Compound; Symmetry; System; Theory; Remark; Result; lab value
CuAu-ordered CuInS₂; -; -; SOGGA; -; volume 20.5 Å³/atom; CuInS2 (I-42d): volume 21.04 Å³/atom (diffraction)
RhAl₃S₆; R3̄; -0.8% strain applied along the [0001] axis; DFT (PBEsol); without LO-TO splitting; highest zone-center phonon 399 cm-1; -